Computed values

NiZr2Hf (P4/mmm) / HSE06 / average volume per atom 19.4 Å3/atom
TcO3F (P2_1/c) / r2SCAN+rVV10 / average volume per atom 13.0 Å3/atom [lab value: volume = 13.40 Å³/atom (158 K, diffraction)]
Sc4NiIn3 (P4/mmm) / r²SCAN / average volume per atom 20.6 Å3/atom
SeTe (C2/m) / r2SCAN+D3(BJ) / average volume per atom 30.4 Å3/atom
ZrCuYS4 (Imma) / r²SCAN / average volume per atom 21.7 Å3/atom
FeSrSi (P4/nmm) / r2SCAN+rVV10 / average volume per atom 24.0 Å3/atom
ordered Zr0.5Ti0.5O2 (Pmmm), m/n superlattice, m = 1, n = 1 / SevenNet-0+D3(BJ) (machine-learned potential) / average volume per atom 11.9 Å3/atom
GaFeMn4 (Immm) / r2SCAN+rVV10 / average volume per atom 13.1 Å3/atom